Simulation summary

- tetragonal Ir (P4_2/mnm): r2SCAN calculated bandgap energy 0.00 eV [measured: Ir (Fm-3m): band gap 0 eV (a metal, no gap)]
- trigonal TaTi2Ba3O9 (P-3m1): HSE06 calculated bandgap energy 0.00 eV